First-principles data

hexagonal NaBC (P6_3/mmc) by r2SCAN => B0 144 GPa
monoclinic SrNiSb (C2/m) by r2SCAN+rVV10 => spectral reflectance R(λ) at 450 nm 34 %, spectral reflectance R(λ) at 550 nm 38 %, spectral reflectance R(λ) at 633 nm 43 %, spectral reflectance R(λ) at 650 nm 43 %
ScRh6In5 (Cmmm) by r2SCAN => mean Bader basin volume V_Bader of Sc 9.9 Å3, mean Bader basin volume V_Bader of Rh 18.6 Å3, mean Bader basin volume V_Bader of In 15.1 Å3
monoclinic Ba2Y2O5 (C2/m), O self-interstitial (O_i), in the growth that favours it most by r2SCAN with HSE06 band edges (remark: further charges may be stable) => formation energy E_f of the defect with charge 0 for a Fermi level at the top of the valence band 1.46 eV, formation energy E_f of the defect with charge -1 for a Fermi level at the top of the valence band 3.16 eV, formation energy E_f of the defect with charge -2 for a Fermi level at the top of the valence band 5.16 eV
tetragonal Nb9VO25 (I-4), O monovacancy (v_O), site 8g at 0.18 0.78 0.01 by r2SCAN with HSE06 band edges (remark: further charges may be stable; By its imaginary polar vibration the perfect crystal would distort at 0 K, and these numbers are for the undistorted form) => (+2/+1) CTL above the VBM 3.50 eV, (+2/+1) CTL below the CBM 0.00 eV, (+1/0) CTL above the VBM 3.51 eV, (+1/0) CTL below the CBM 0.00 eV
cubic Sc6Ni16Al7 (Fm-3m) by r2SCAN => N_3d(EF) of Sc in states/(eV·Sc atom) 0.80, N_3d(EF) of Ni in states/(eV·Ni atom) 0.65, N_3p(EF) of Al in states/(eV·Al atom) 0.51
rhombohedral Cu3VO3Te (R3m) by r2SCAN (remark: without LO-TO splitting) => highest optical phonon frequency at Γ 741 cm^-1
soddyite (U2SiO8·2H2O), valence-band holes by HSE06 + SOC => thermoelectric power (TEP) at 300 K with doping of 1e+18 per cubic centimetre 562 μV/K, thermoelectric power (TEP) at 300 K with doping of 1e+19 per cubic centimetre 365 μV/K, thermoelectric power (TEP) at 300 K with doping of 1e+20 per cubic centimetre 188 μV/K, thermoelectric power (TEP) at 300 K with doping of 1e+21 per cubic centimetre 74 μV/K
Ba8Rh2Ag (C2/m) by r2SCAN => volume magnetization μ0M 0.008 T, spin polarization at EF 7 %
tetragonal ScTiCo2 (P4/mmm), (110) slab, 8.4 Å film by PBEsol => surface formation energy 1.9 J m-2
orthorhombic Rb2PtAs2 (Cmcm) by r2SCAN + SOC (remark: The undoped crystal's own electrons and holes change the coefficient by 10 μV/K or more up to 10¹⁹ per cm³ at 600 K and up to 10²⁰ at 900 K, and the second set's often at heavier doping and lower temperature too. Those values, of which some even have their sign reversed, hang on the gap, and on giving electrons and holes the same relaxation time. r2SCAN usually makes a gap too narrow) => thermopower S (undoped, T = 300 K) -45 μV/K, thermopower S (undoped, T = 600 K) -27 μV/K, thermopower S (undoped, T = 900 K) -30 μV/K
Hf3TiN4 (R-3m) by r2SCAN => spectral reflectance R(λ) at 450 nm 71 %, spectral reflectance R(λ) at 550 nm 87 %, spectral reflectance R(λ) at 633 nm 92 %, spectral reflectance R(λ) at 650 nm 92 %
tetragonal LaAgAuAl2 (I-4m2) by r2SCAN => number of electrons in occupied 5d states per La atom 2.2, occupied La 5d band center relative to the Fermi level -1.96 eV, number of electrons in occupied 4f states per La atom 0.1, occupied La 4f band center relative to the Fermi level -1.76 eV, number of electrons in occupied 4d states per Ag atom 9.7, occupied Ag 4d band center relative to the Fermi level -5.36 eV
orthorhombic NaCaBiMoO6 (Pna2_1), (110) slab by r2SCAN => surface formation energy 0.4 J m-2
orthorhombic Cd3ZnO4 (Pmn2_1), (100) slab, O termination above 2 Cd, from the bulk band edges by r2SCAN => surface ionisation energy 5.7 eV
orthorhombic KSc2F7 (Cmmm), substitutional Zn impurity at the Sc site (Zn_Sc) by r2SCAN with HSE06 band edges (remark: further charges may be stable) => zero-phonon line energy E_ZPL for capture of an electron by the defect with charge 0 5.35 eV, reorganization energy for electron capture by the q = 0 defect 2.57 eV, mean phonon energy Eph for capture of an electron by the 0 charge state 59 meV, Huang–Rhys factor S (lower bound, electron capture, q = 0) 43.7, classical NMP barrier (e⁻ capture, initial charge state 0) 0.75 eV, luminescence band maximum for radiative capture of an electron by the defect with charge 0 2.78 eV
Ba5Te4Se (Immm) by r2SCAN+rVV10 shifted to the HSE06 gap => calculated optical absorption onset relative to Eg 0.35 eV, photon energy at which the direct absorption coefficient reaches 10 μm⁻¹ 2.90 eV, direct optical absorption coefficient α at λ = 589 nm 0.00 per μm, limiting efficiency of a 0.5-micrometre-thick solar cell based on the direct absorption spectrum 7.9 %
orthorhombic Mn5Ga2B2 (Cmce) by r2SCAN => largest sphere-integrated spin magnetic moment 2.79 μB, energy by which the best altermagnetic configuration is favored over the best non-altermagnetic one -71 meV per magnetic atom
PdSeO4 (C2/c) by HSE06+BSE => lowest bright exciton energy 2.872 eV
rhombohedral Ag7Zr6F31 (R-3), +0.5% uniaxial strain along [11-20] by HSE06 => c 9.891 Å, ρ 5.568 g/cm^3, mean nearest-neighbor separation 2.172 Å, shortest bond length from Ag to its first coordination sphere 2.474 Å, first-shell Ag bond distance (max.) 3.188 Å, ⟨ε⊥⟩ -0.186 %; vs measured: unstrained Ag7Zr6F31 (R-3): a = 14.009, c = 9.79 Å
BaSc2Se4 (Pnma) by r2SCAN+rVV10 => electron band mass 0.59 m₀
tetragonal BaAu2O2 (I4_1/amd) by r2SCAN => distance to the convex hull 77 meV/atom, atomization energy per atom 4.18 eV/atom, ρ 9.77 g/cm^3, formation energy E_f calculated with spin–orbit coupling (SOC) -1.263 eV/atom
cubic PrB6(111)/cubic MgAl2O4(111) contact by r2SCAN+rVV10 with HSE06 band edges (remark: this method failed a lab check: a barrier's change between two metals on one substrate; 4f levels left out) => n-type barrier height 2.12 eV, p-type barrier height 5.15 eV
YAgAs (P63/mmc) by MACE-MPA-0 (machine-learned potential) => polycrystalline shear modulus in the Voigt-Reuss-Hill approximation 20.93 GPa, Young's modulus (Voigt–Reuss–Hill average) 57.85 GPa, isotropic Poisson ratio (VRH) 0.382, longitudinal acoustic velocity (polycrystalline average) 3.961 km/s, transverse wave speed cT in a polycrystalline solid 1.732 km/s, elastic-constant Debye temperature TD 209.3 K
monoclinic Mg2CoRhGa3 (P2/m), 2 + 2 superlattice by PBEsol => ΔHf -0.4 eV/atom
C9H7As3 (P-1), at 2 GPa by rVV10 => lowest optical phonon frequency at Γ (imaginary shown as negative) 32.95 cm^-1
interface of MgTe with InAsSb (Sb content 68.75%) (substrate: CdS0.1875Te0.8125(110)) by HSE06 + SOC (remark: a layer has next to no gap) => valence band offset of MgTe with respect to InAs0.3125Sb0.6875 -1.40 eV, calculated band gap Eg of MgTe 3.03 eV, calculated band gap Eg of InAs0.3125Sb0.6875 -0.0900 eV
Y0.933Ni0.067N (Fm-3m), random solid solution by r2SCAN => mean atomic volume 14 Å³/atom
monoclinic Ca2RhSnGe (C2/m) by r2SCAN => worst-axis resistivity scaling figure of merit ρ0 × λ 35.3 ×10⁻¹⁶ Ω m²
W(100) (Pm-3n)/cubic V3Sn(100) by r2SCAN+rVV10 => work of separation 6.71 J m-2, minimum interfacial distance 2.48 Å, contact potential difference Φ(W) − Φ(V3Sn) 1.43 eV
Sr2PdCuAs4 (Amm2) by r2SCAN => DOS at the Fermi level 0.41 per eV per atom
monoclinic CuAgBiF8 (Cm), -0.75% uniaxial strain along [100] by PBEsol => electronic DOS in a window of about ±0.4 eV centered on the Fermi energy 0.369 states/eV per atom, near-EF spin polarization -10.93 %, maximum local spin moment 0.654 μB, elastic strain energy 0.237 meV/atom, uniaxial tensile stress (negative in compression) -0.226 GPa